Computed values

## InAl3GaSb5 (Pm, monoclinic)
B3LYP results
calculated Eg: 1.43 eV

## Ba2ZrSi2O8 (Immm, orthorhombic)
at 0 K, the Pockels tensor results
maximum clamped Pockels coefficient r^S: 0.00 pm/V
max. n³r^S/ε (ε parallel to the field): 0.00 pm/V
clamped Pockels figure of merit n³r maximised over direction: 0.0 pm/V

## NiB (Cmcm)
DFT (PBEsol) results
a-axis length: 2.892 Å
b lattice parameter: 7.306 Å
unit-cell parameter c: 2.968 Å
density: 7.361 g/cm3
mean nearest-neighbor separation: 1.935 Å
observed: a = 2.925, b = 7.396, c = 2.966 Å (diffraction, on the paper's own axes), density = 7.13 g/cm³ (CrB type)

## NbIr3 (Pm-3m, cubic)
PET-OMAD-S (machine-learned potential) results
volume per atom: 14.6 Å^3/atom
observed: volume = 14.72 Å³/atom (diffraction)

## wurtzite CdTe
r2SCAN+D3(BJ) results
calculated lowest direct band-gap energy E_dir: 1.285 eV
observed: CdTe (P63mc): band gap = 1.47 eV (film, UV-Vis absorption)

## PbF3 (R-3)
DFT (PBEsol) results
calculated Eg: 1.94 eV

## fcc Ag
DFT (PBEsol) results
electron-phonon coupling constant λ: 0.122
electron mean free path at 300 K: 52.49 nm
observed: electron–phonon coupling constant = 0.13 (recommended thermodynamic lambda)

## TiRhAl (Pnma, orthorhombic)
r2SCAN meta-GGA results
density: 6.69 g/cm3
energy of cohesion: 5.41 eV/atom
density of states at the Fermi level: 0.44 per eV per atom